{"compound": "tetragonal V2CrMn intermetallic", "space_group": "P4/mmm", "method": "r²SCAN", "computed band gap [eV]": 0.00}
{"compound": "NbSi2", "space_group": "Cmcm", "method": "AM05", "volume [Å³/atom]": 14.7, "measured": "NbSi2 (P6222): volume 14.60 Å³/atom (diffraction)"}
{"compound": "YCo3Ga2", "space_group": "P6/mmm", "method": "r²SCAN", "highest phonon frequency [cm-1]": 292, "mean phonon frequency [cm-1]": 168, "Debye temperature of the mean phonon frequency [K]": 323, "widest phonon gap [cm-1]": 0, "zero point energy [meV/atom]": 31.3, "isochoric specific heat at 298 K [J/(g K)]": 0.348}
{"compound": "tetragonal strontium tin nitride (Sr12Sn4N3)", "space_group": "P4/mmm", "method": "r²SCAN", "electrons per atom (filled shells, Sn 5s)": 1.7, "band centre from the Fermi level (filled shells, Sn 5s) [eV]": -6.17, "electrons per atom (filled shells, Sn 5p)": 4.2, "band centre from the Fermi level (filled shells, Sn 5p) [eV]": -0.67, "electrons per atom (filled shells, N 2p)": 4.9, "band centre from the Fermi level (filled shells, N 2p) [eV]": -1.04}
{"compound": "orthorhombic Sc4AgAl3 intermetallic", "space_group": "Pmmm", "method": "the RPA on the bulk modulus (on r2SCAN's orbitals)", "bulk modulus by the RPA [GPa]": 81.4}
{"compound": "orthorhombic zirconium cobalt silicide (ZrCo2Si2)", "space_group": "Pbcm", "system": "(011) surface", "method": "r²SCAN", "surface energy [J/m2]": 1.72}
{"compound": "gamma-bismuth triborate", "space_group": "P2_1/c", "system": "hydrogen interstitial defect, growth conditions giving the lowest defect formation energy", "method": "r2SCAN with HSE06 band edges", "formation energy with Fermi level at valence band top (charge +1) [eV]": -1.70, "formation energy with Fermi level at valence band top (charge 0) [eV]": 2.40, "formation energy with Fermi level at valence band top (charge -1) [eV]": 5.95}
{"compound": "orthorhombic Zn5S2Se2Te", "space_group": "Imm2", "method": "r²SCAN", "remark": "doubtful", "hole mass (harmonic mean over directions) [m_e]": 0.352}
{"compound": "monoclinic strontium osmium boride (Sr2Os3B5)", "space_group": "C2", "method": "r²SCAN", "states at the Fermi level per eV per atom of its element (Sr 4d)": 0.32, "states at the Fermi level per eV per atom of its element (Os 5d)": 0.52, "states at the Fermi level per eV per atom of its element (B 2p)": 0.16}
{"compound": "C14 TaMn2", "method": "r²SCAN", "elastic constant (C11) [GPa]": 266, "elastic constant (C12) [GPa]": 17.6, "elastic constant (C13) [GPa]": 51.8, "elastic constant (C33) [GPa]": 302, "elastic constant (C44) [GPa]": 108}
{"compound": "monoclinic MnRhZn intermetallic", "space_group": "Cm", "method": "r²SCAN", "formation energy [eV/atom]": -0.41}
{"compound": "monoclinic ytterbium phosphide (YbP5)", "space_group": "P2_1/m", "method": "r²SCAN", "volume [Å³/atom]": 20.1}
{"compound": "tetragonal cerium protactinium oxide (CePaO4)", "space_group": "I4_1/amd", "method": "r²SCAN", "sizes of spin moments (with spin-orbit coupling, Ce) [μB]": 0.76, "net spin moment (with spin-orbit coupling) [μB per formula unit]": 0.95}
{"compound": "trigonal PdPt3Cu2 intermetallic", "space_group": "P-3m1", "system": "(0001) surface, top layer Pt, then Cu, Pt and Cu and, on the other side, top layer Pd, then Pt", "method": "r²SCAN", "mean surface energy [J/m²]": 1.42, "mean tensile surface stress averaged over directions [N/m]": 3.1}
{"compound": "monoclinic NiGaS2Cl", "space_group": "Cc", "method": "r2SCAN+rVV10", "volume [Å³/atom]": 19.9}
{"compound": "monoclinic calcium manganese oxide (Ca2Mn3O8)", "space_group": "C2/m", "system": "at a temperature of 600 K", "method": "r2SCAN+U", "frequency below which heat is carried (50%) [cm-1]": 91, "frequency below which heat is carried (90%) [cm-1]": 241}